According to PBEsol, GdIr2Ga2 in I4/mmm, No. 139 (-2% axial strain in the [001] direction) has a volume per atom of 17.5 Å³/atom. At the r2SCAN level, Sr2AlO3H in I4mm, No. 107 shows a volume per atom of 12.9 Å³/atom. At the PET-MAD-S 1.6+D3(BJ) (machine-learned potential) level, Al3P2As in Imm2, No. 44 shows a volume per atom of 21.0 Å³/atom. According to rev-vdW-DF2, niobium diselenide in R3m, No. 160 has a volume per atom of 21.5 Å³/atom. Experimentally, NbSe2 (P-6m2) has a volume of 21.56 Å³/atom (diffraction). According to r2SCAN+rVV10, Na2CdTe2 in Ibam, No. 72 has a volume per atom of 30.7 Å³/atom. According to r2SCAN, TiTaMn2 in P4/mmm, No. 123 has a volume per atom of 13.7 Å³/atom. At the r2SCAN level, Sc2TiN in Immm, No. 71 shows a volume per atom of 17.0 Å³/atom. According to HSE12s, C40 tantalum digermanide (at a pressure of 5 GPa) has a volume per atom of 15.5 Å³/atom. In the lab, TaGe2 (P6222) at ambient pressure shows a volume of 15.79 Å³/atom (diffraction).